Computed values

r2SCAN+rVV10 predicts that monoclinic CsMgAlTe3 [C2/c, no. 15] has an atomic volume of 37 A^3/atom. MACE-MPA-0 (machine-learned potential) gives T-YNbO4 an atomic volume of 13 A^3/atom. Experiment gives YNbO4 (C2/c) a volume of 12.36 Å³/atom (diffraction). DFT-r2SCAN predicts that GaAlSb2 [R3m] has an atomic volume of 29 A^3/atom. rigid-ion Morse (force field) gives SrZrO3 [R-3] an atomic volume of 15 A^3/atom. When SrZrO3 (Pnma) is measured, the volume is 13.79 Å³/atom (diffraction). DFT-r2SCAN predicts that orthorhombic MgIrGe2 [Cmcm, no. 63] has an atomic volume of 17 A^3/atom. r2SCAN+rVV10 predicts that trigonal GeTeS [P-3m1, no. 164] has an atomic volume of 24 A^3/atom. DFT-r2SCAN gives NaGaAs [C2/m] an atomic volume of 23 A^3/atom. r2SCAN+rVV10 predicts that orthorhombic TlAuS [Pmma, no. 51] has an atomic volume of 26 A^3/atom. r2SCAN+rVV10 gives triclinic Hg5Sb2Br5 [P-1, no. 2] an atomic volume of 30 A^3/atom. r2SCAN+rVV10 predicts that monoclinic C3H7Br2NO2Pb [P21/c, no. 14] has an atomic volume of 13 A^3/atom. Experimentally, C3H7Br2NO2Pb (P21/c) has a volume of 12.67 Å³/atom (82 K, diffraction). DFT-r2SCAN predicts that monoclinic Sc6Se2S3 [C2/m, no. 12] has an atomic volume of 20 A^3/atom. PET-OMat-S (machine-learned potential) predicts that rhombohedral Pb3Zn4S3Te4 [R3m, no. 160] has an atomic volume of 31 A^3/atom. DFT-PBEsol gives MnFeSi2 [P21] an atomic volume of 11 A^3/atom. r2SCAN+rVV10 gives rhombohedral V2CS2 [R-3m, no. 166] an atomic volume of 14 A^3/atom. r2SCAN+rVV10 gives Sr5Se7 [P-1] an atomic volume of 31 A^3/atom. DFT-r2SCAN gives tetragonal AcFeSiH [P4/nmm, no. 129] an atomic volume of 18 A^3/atom. DFT-r2SCAN predicts that CuAl2-type FeGe2 has an atomic volume of 14 A^3/atom. DFT-r2SCAN predicts that monoclinic Cu8Au2Ge [C2/m, no. 12] has an atomic volume of 14 A^3/atom. DFT-HSE06 gives Mg2TiO4 [P-3m1] an atomic volume of 11 A^3/atom. DFT-r2SCAN predicts that trigonal Al2WO6 [P-31m, no. 162] has an atomic volume of 9 A^3/atom. DFT-r2SCAN gives Fe3Pt2 [P4/mmm] an atomic volume of 14 A^3/atom. DFT-HSE06 predicts that cubic Li2BeSn [F-43m, no. 216] has an atomic volume of 15 A^3/atom. DFT-r2SCAN predicts that Ti2PbC MAX phase has an atomic volume of 16 A^3/atom. r2SCAN+D3(BJ)-ATM gives Nb3Ru4In [R-3m] (-1.5% biaxial strain in the (0001) plane) an atomic volume of 16 A^3/atom. HSE06+D3 predicts that monoclinic ScOI [C2/m, no. 12] (biaxial ε∥ = -1%, (100) plane) has an atomic volume of 22 A^3/atom. DFT-r2SCAN gives orthorhombic YPdSi [Pmmn, no. 59] an atomic volume of 19 A^3/atom. DFT-r2SCAN gives Rb3TaF8 [P63mc] an atomic volume of 17 A^3/atom. r2SCAN+rVV10 predicts that triclinic Nd6IrBr10 [P-1, no. 2] has an atomic volume of 34 A^3/atom. SG4 gives rhombohedral Hf2WAl3 [R-3m, no. 166] an atomic volume of 17 A^3/atom. DFT-HSE06 gives Sn2SiSe3S [Cm] an atomic volume of 31 A^3/atom. HSE06+D3 gives PtPb [P63/mmc] an atomic volume of 21 A^3/atom. In experiments on it, the volume is 21.49 Å³/atom (diffraction). DFT-PBEsol gives NaCl [R3m] (-3% biaxial strain in the (11-20) plane) an atomic volume of 29 A^3/atom. Experimentally, unstrained NaCl (Fm-3m) has a volume of 22.43 Å³/atom (298 K, diffraction).